DFT results

Calculations on Fe5Ni in P4/mmm (+1.5% strain applied along the [001] axis) with DFT (PBEsol) (remark: not the ground state) yield an electronic DOS in a window of about ±0.2 eV centered on the Fermi energy of 0.904 states/eV per atom, a spin polarisation of the electronic states near the Fermi level of 8.92 %, a largest local spin magnetic moment μ_spin of 2.364 μB, a ΔE vs. the undeformed cell of 1.877 meV per atom and an axial stress under uniaxial loading (tensile positive) of 3.859 GPa. With rSCAN, we obtain for AgLaMg in I4/mmm an electronic DOS in a window of about ±0.2 eV centered on the Fermi energy of 0.903 states/eV per atom. With r2SCAN meta-GGA, we obtain for L12 Rh3Ti (ε_biax = +2.4% in the (110) plane) (remark: doubtful: the k-mesh, or the interpolation on it, may be too coarse) an electronic DOS in a window of about ±0.2 eV centered on the Fermi energy of 0.926 states/eV per atom. With SCAN+rVV10, we obtain for Mg4Pd3In in P4/mmm (on the lattice of Mg4Ag3In) an electronic DOS in a window of about ±0.2 eV centered on the Fermi energy of 0.351 states/eV per atom. Calculations on AgLiMg2 in Fm-3m (with the lattice vectors of Mg2PtAg) with WC+SOC yield an electronic DOS in a window of about ±0.2 eV centered on the Fermi energy of 0.325 states/eV per atom and a mean magnitude of the group velocity on the Fermi surface of 10.31 10⁵ m/s. With r2SCAN meta-GGA, we obtain for CaIrRuSi2 in I-4m2 an electronic DOS in a window of about ±0.2 eV centered on the Fermi energy of 0.459 states/eV per atom, an intraband plasma frequency ω_p (isotropic average) of 3.988 eV, an in-plane Drude plasma frequency of 3.724 eV, a Drude plasma frequency for light polarized along c of 4.470 eV, a direction-averaged ρλ of 14.67 10⁻¹⁶ Ω m² and a ρλ perpendicular to the c-axis of 17.48 10⁻¹⁶ Ω m². With r2SCAN meta-GGA, we obtain for Ag4Al (1 1 0) in I4/m (13.5 Å thick layer) an electronic DOS in a window of about ±0.2 eV centered on the Fermi energy of 0.303 states/eV per atom. With SG4, we obtain for Cu4NbPt in F-43m (+3.6% (001) biaxial strain, out-of-plane dimension fixed) an electronic DOS in a window of about ±0.2 eV centered on the Fermi energy of 0.612 states/eV per atom, a ΔE vs. the undeformed cell of 42.87 meV per atom and an average in-plane stress (σ_xx + σ_yy)/2 (tensile > 0) of 14.13 GPa. Calculations on the (11-20) surface of Co2Pt2Ni3 in R-3m (3.9 Å film) with r2SCAN+rVV10 yield an electronic DOS in a window of about ±0.2 eV centered on the Fermi energy of 0.941 states/eV per atom and a largest local spin magnetic moment μ_spin of 2.185 μB. Calculations on Heusler AlCo2Nb in Fm-3m (-1% strain applied along the [001] axis) with DFT-LDA yield an electronic DOS in a window of about ±0.2 eV centered on the Fermi energy of 0.741 states/eV per atom, a mean magnitude of the group velocity on the Fermi surface of 2.279 10⁵ m/s, a spin polarisation of the electronic states near the Fermi level of 2.90 % and a largest local spin magnetic moment μ_spin of 0.815 μB. When unstrained AlCo2Nb (Fm-3m) is measured, the ordered moment is 0.67 μB (for Co). With vdW-DF2, we obtain for SrAu2CuSn in I-4m2 (remark: doubtful: it relaxed to a cell whose proportions differ from the given one's by over 8%) an electronic DOS in a window of about ±0.2 eV centered on the Fermi energy of 0.400 states/eV per atom. Calculations on La3In2Ga in P-3m1 (-0.75% uniaxial strain along [11-20]) with HSE06 hybrid DFT yield an electronic DOS in a window of about ±0.2 eV centered on the Fermi energy of 0.334 states/eV per atom, a ΔE vs. the undeformed cell of 0.347 meV per atom and an axial stress under uniaxial loading (tensile positive) of -0.535 GPa.